DFT results

Formula & Symmetry & experiment & Method & Calculated energy gap [eV] \\
\hline
cinnabar HgTe & No. 152 & HgTe (F-43m): band gap 0 eV (a semimetal, at an unstated temperature) & evGW0 & 1.0 \\
Li2PdI6 (lithium palladium iodide) & C2/m, monoclinic & - & HSE06 & 1.5 \\
B$_{2}$AsSb & No. 115 & - & PBE0 & 2.1 \\
InO(OH) & Pmn21 & optical gap 3.7 eV (at an unstated temperature, by diffuse reflectance, on a powder) & HSE06 & 3.5 \\